crystal  space group  system  experimental value  functional  remark  result
Pd5Cu2Au4  C2/m, No. 12  -  -  r2SCAN meta-GGA  -  ε2^inter(3 eV) 10; ε2^inter(5 eV) 5.0
lithium hexahydridoplatinate(IV)  Fm-3m, No. 225  -  -  r2SCAN meta-GGA  -  shear modulus μ 25 GPa; E-modulus 61 GPa
ordered Hf2.5Zr0.5Fe2  P4/mmm, No. 123  -  -  r2SCAN meta-GGA  -  ΔEf -0.08 eV per atom
InTiWN2  Amm2, No. 38  -  -  r2SCAN meta-GGA  -  density 9.00 g/cm3; energy of cohesion 5.84 eV per atom; DOS at EF 0.33 per eV per atom
Ag2GeTeS2  Imm2, No. 44  -  -  r²SCAN+rVV10  -  percent expansion of the a axis for 1% volume expansion 0.35; relative change in lattice constant b (%) for a volume expansion of 1% 0.32; axial strain εc (%) at a volume strain of 1% 0.32
La2CuP2O  C2/m, No. 12  -  -  r2SCAN meta-GGA  -  shear modulus μ 43.0 GPa; E-modulus 112 GPa; transverse contraction ratio 0.30; density 5.75 g/cm3; bulk modulus −V(∂P/∂V) 89.9 GPa; universal anisotropy 0.99
ordered AgAlTe0.5Se1.5  C2, No. 5  -  -  r²SCAN+rVV10  -  slope of Eg versus pressure 50.2 meV/GPa; computed band gap volume deformation potential -2.90 eV; computed logarithmic volume derivative of the minimum direct bandgap -2.90 eV; bulk modulus −V(∂P/∂V) 57.7 GPa
Ti5TaIr2  P-4m2  -  -  r2SCAN meta-GGA  -  stiffness matrix element C11 301 GPa; stiffness matrix element C12 127 GPa; stiffness matrix element C13 139 GPa; stiffness matrix element C33 305 GPa; stiffness matrix element C44 44.1 GPa; stiffness matrix element C66 36.2 GPa
double perovskite Ba2TmNbO6  -  point defect Eu_Tm  -  r²SCAN with HSE06 band edges  4f levels left out  (2+/1+) thermodynamic transition level above the valence band edge 0.72 eV; (2+/1+) thermodynamic transition level below the conduction band edge 3.78 eV; (1+/0) thermodynamic transition level above the valence band edge 1.17 eV; (1+/0) thermodynamic transition level below the conduction band edge 3.33 eV; (0/1−) thermodynamic transition level above the valence band edge 3.46 eV; (0/1−) thermodynamic transition level below the conduction band edge 1.04 eV
Sr6CaSn(BO3)6(11-20) surface  R-3, No. 148  terminated by O over half a plane of Sr and Sr  -  r2SCAN meta-GGA  -  surface formation energy 0.98 J m-2
CsScCdCl6  P312, No. 149  -  -  HSE06+BSE  -  EB of the lowest-lying direct exciton 1.540 eV; energy of the first bright exciton 3.951 eV; n(589 nm) with excitonic effects 1.835
Ba6Co11Ga2O26  P-3m1  -  volume 11.58 Å³/atom (diffraction)  r²SCAN+U  -  cell volume per atom 11.7 Å³/atom
Ra2NiNpO6  Fm-3m, No. 225  -  -  r²SCAN+U  -  m(Ni) 1.67 Bohr magnetons; m(Np) 1.20 Bohr magnetons
HfZrS4  P-3m1  -  -  HSE06+D3(BJ)  -  computed band gap 1.69 eV
BeSnP2  I-42d, No. 122  point defect Sn_Be  -  HSE06 hybrid DFT  further charges may be stable  (2+/1+) thermodynamic transition level above the valence band edge 1.50 eV; (2+/1+) thermodynamic transition level below the conduction band edge 0.14 eV; (1+/0) thermodynamic transition level above the valence band edge 1.61 eV; (1+/0) thermodynamic transition level below the conduction band edge 0.04 eV
NbV2Co9  P4/mmm, No. 123  -  -  r²SCAN + spin-orbit coupling  -  spin part of the magnetisation 0.48 T
Co4PtAl5  P4/mmm, No. 123  -  -  HSE06 hybrid DFT  doubtful: it includes the strain energy of another functional's geometry  ΔEf -0.57 eV per atom
VCo2Pt2  Cmcm, No. 63  -  -  r2SCAN meta-GGA  -  Vzz(V) 1.18 ×10²¹ V/m²; abs(CQ) for V 1.49 MHz; maximum vanadium nuclear quadrupole resonance (NQR) frequency 0.313 MHz
Cu4FeGe2S7(112) surface  C2, No. 5  -  -  r2SCAN meta-GGA  may be polar  surface formation energy 0.49 J m-2
Bi2RuO5  P21/c, No. 14  -  -  HSE06 hybrid DFT  -  computed band gap 1.66 eV
Ba3AuIn3Ge2  P-62m, No. 189  -  -  r2SCAN meta-GGA  -  ε2^inter(0.5 eV) 17; ε2^inter(0.75 eV) 22; ε2^inter(1 eV) 41; ε2^inter(1.25 eV) 36; ε2^inter(1.5 eV) 32; ε2^inter(2 eV) 23
Np2Tc3Ge4  P21/c, No. 14  -  -  r2SCAN meta-GGA  -  absolute local spin moment on Np including SOC 3.30 Bohr magnetons; total spin magnetization with SOC 6.33 μB per formula unit
ulexite (NaCaB5O6(OH)6·5H2O)  -  -  -  DFT-LDA  -  isotropic modulus of rigidity 27.4 GPa; Young's modulus of a randomly oriented polycrystal 71.0 GPa; ν_iso 0.297; stiffness matrix element C11 111 GPa; stiffness matrix element C12 31.7 GPa; stiffness matrix element C13 34.9 GPa
HfN  P63/mmc  (10-10) surface, 10.8 Å film  HfN (Fm-3m): work function 3.7 eV  DFT (PBEsol)  -  electron work function 3.82 eV
Fe4Co8Al3Si  R-3m, No. 166  -  -  r2SCAN meta-GGA  -  stiffness matrix element C11 402 GPa; stiffness matrix element C12 132 GPa; stiffness matrix element C13 103 GPa; stiffness matrix element C33 431 GPa; stiffness matrix element C44 107 GPa; stiffness matrix element C14 39.0 GPa
Co3NiF4Br4  Cm, No. 8  -  -  r²SCAN+rVV10  -  ΔEf -1.48 eV per atom
Fe4PdPt3  Pmmm, No. 47  -  -  r2SCAN meta-GGA  -  D(EF) with spin-orbit interaction 0.61 per eV per atom
fcc palladium (111)/orthorhombic barium germanate (001) interface  -  -  -  r²SCAN+rVV10  -  closest atomic contact across the interface 2.15 Å; dipole potential step across the interface 1.93 eV
Mn7Si2B6(114) surface  I-4m2, No. 119  -  -  r2SCAN meta-GGA  -  surface formation energy 2.18 J m-2
Mn(BF4)F  C2/c, No. 15  -  -  r²SCAN+U  -  max. phonon frequency 1168 cm-1; highest zone-centre LO frequency 1168 cm-1
FeTeBr7  P1, No. 1  -  -  r²SCAN+U+rVV10  -  Fe–Br nearest-neighbor distance 2.30 Å; Te–Br nearest-neighbor distance 2.50 Å
Mg6RhAu2  P-3m1, No. 164  -  -  r2SCAN meta-GGA  -  Vzz(Rh) 1.21 ×10²¹ V/m²; asymmetry parameter of the electric field gradient at Rh 0.00